Calculated properties

BrCl3Sn (Pmn21)
functional: HSE06+D3
calculated E_gap: 4.49 eV

ScCo2Al (Fm-3m)
functional: HSE03
calculated E_gap: 0.00 eV

Cl6Co2Fe (Ibam)
functional: r²SCAN+U+rVV10
calculated E_gap: 2.62 eV

Li4Ni3O8Sn (C2/m)
functional: HSE06
calculated E_gap: 1.73 eV

La3O8Os (P-1)
functional: r²SCAN
calculated E_gap: 0.29 eV

Cl6Ge2Pb (C2/m), uniaxially strained by -1% along [100]
functional: optB88-vdW
calculated E_gap: 2.64 eV

zinc-blende SiSn
functional: GGA-PBEsol
calculated E_gap: 0.46 eV

Ag3Si (P63/mmc)
functional: HSE06
calculated E_gap: 0.00 eV

Ba2(H2PO3)2(C2O4) (C2/c)
functional: HSE06
calculated E_gap: 5.42 eV

Au2PbSn3 (Pn-3m)
functional: HISS
calculated E_gap: 0.00 eV

Cd4Mg7PbS16Zn4 (I-4)
functional: evGW0
calculated E_gap: 2.55 eV

Mn4FeCo10Si5 (R-3m)
functional: HSE06
calculated E_gap: 0.00 eV

LaMgSn (I4/mmm), (100) slab, 6.8-Å-thick slab
functional: r²SCAN+SOC
calculated E_gap: 0.00 eV

cadmium germanium phosphide chalcopyrite, biaxially strained by -3% in the (110) plane, cell otherwise fixed
functional: HISS
calculated E_gap: 1.98 eV
expt.: unstrained CdGeP2 (I-42d): band gap 1.8 eV

CsS4SiSm (P212121)
functional: HSEsol
remark: 4f levels left out
calculated E_gap: 3.76 eV

BSnY3 (Pm-3m)
functional: r²SCAN
calculated E_gap: 0.00 eV

C2KPdRb (P3m1)
functional: HSE06
calculated E_gap: 2.38 eV

Na2S3Zn2 (C2/c)
functional: r²SCAN
calculated E_gap: 2.82 eV
expt.: band gap 3.6 eV (powder, diffuse reflectance)

Fr2Te3 (Cmc21)
functional: rMS-RPBEl
calculated E_gap: 0.83 eV

Ga2GeO5 (P-1)
functional: DD-RSH-CAM with spin-orbit coupling
calculated E_gap: 6.23 eV

HTeY (P63/mmc)
functional: WC
calculated E_gap: 1.54 eV

AlN3Sc2 (Immm), uniaxially strained by +2.4% along [010]
functional: AK13
calculated E_gap: 1.27 eV

LaYScTe3 (P21/m)
functional: HSE06
calculated E_gap: 0.00 eV

Ga2SSe2 (Imm2)
functional: HSE12s
calculated E_gap: 2.51 eV